Ag2HgI4 in I-42m was studied in DFT-HSE06, where its theoretical smallest valence-to-conduction band separation at the same k-point equals 2.10 eV. When Ag2HgI4 (I-4) is measured, the band gap is 2.45 eV (nanostructure, diffuse reflectance).

NbO2F in P4/mmm was studied in DFT-r2SCAN, where its theoretical smallest valence-to-conduction band separation at the same k-point equals 2.44 eV. In experiments on NbO2F (alloy, Pm-3m), the band gap is 3.2 eV.

Within r2SCAN+U+rVV10, MnSbF8 in No. 55 is found to have a theoretical smallest valence-to-conduction band separation at the same k-point of 2.83 eV.

Within DFT-HSE06, K2S2O7 in No. 5 is found to have a theoretical smallest valence-to-conduction band separation at the same k-point of 7.26 eV.

CsVWO6 in No. 46 was studied in DFT-r2SCAN, where its theoretical smallest valence-to-conduction band separation at the same k-point equals 2.87 eV.

Within r2SCANh, half-Heusler LiMgP in F-43m is found to have a theoretical smallest valence-to-conduction band separation at the same k-point of 3.62 eV, a D_calc of 1.93 g/cm^3 and an energy above the convex hull of competing phases of -90 meV/atom.

CeYSc2O6 in No. 26 was studied in r2SCAN+U, where its theoretical smallest valence-to-conduction band separation at the same k-point equals 1.66 eV.

UO3 in P4/mbm was studied in DFT-r2SCAN, where its theoretical smallest valence-to-conduction band separation at the same k-point equals 2.17 eV. When UO3 (P21) is measured, the band gap is 2.17 eV (experimental value quoted from Idriss).

Within DFT-HSE06, cubic CsSnBr3 in No. 221 is found to have a theoretical smallest valence-to-conduction band separation at the same k-point of 0.86 eV and a theoretical electronic band gap E_g with SOC included of 0.48 eV.

CaGa2N2 in No. 166 was studied in DFT-HSE06, where its theoretical smallest valence-to-conduction band separation at the same k-point equals 2.35 eV and its D_calc equals 5.22 g/cm^3.

In2(NO2)Cl5 in C2 was studied in DFT-HSE06, where its theoretical smallest valence-to-conduction band separation at the same k-point equals 4.68 eV.

KTaB2O6 in Pmn21 was studied in DFT-HSE06, where its theoretical smallest valence-to-conduction band separation at the same k-point equals 5.55 eV, its D_calc equals 4.09 g/cm^3 and its energy above the convex hull of competing phases equals -8 meV/atom.